Simulation summary

crystal & symmetry & case & functional & remark & theoretical energy band gap [eV] & observed \\
\hline
CsHg4Bi3 & P4/mmm & - & M06-SX & - & 0.00 & - \\
LiAg2 & Fd-3m, #227 & - & DFT-HSE06 & - & 0.00 & - \\
Hf4CuN2 & P63/mmc, #194 & - & DFT-HSE06 & - & 0.00 & - \\
Y3BiP2 & P-3m1, #164 & - & r2SCAN+rVV10 & - & 0.00 & - \\
C10H10N4O8U & P-1 & - & DFT-HSE06 & - & 4.06 & - \\
KCaTmBr6 & P-31c & - & DFT-HSE06 & 4f levels left out & 5.91 & - \\
CaO & - & - & DD-RSH-CAM & - & 7.06 & band gap = 6.9 eV (direct, optical) \\
LiVCoAl & F-43m, #216 & under biaxial strain of -1.2% in the (001) plane & TASK & - & 0.41 & - \\
Pd6SiTe2 & P-62m, #189 & - & DFT-PBEsol & - & 0.00 & - \\
Ag2MgF4 & I4/mmm, #139 & - & DFT-HSE06 & - & 3.42 & - \\
Mg6TeS5 & Pm, #6 & - & r2SCAN+D3(BJ) & - & 2.45 & - \\
double perovskite Ba2MgMoO6 & - & - & DD-r2SCANH & - & 4.20 & band gap = 2.7 eV (powder, diffuse reflectance) \\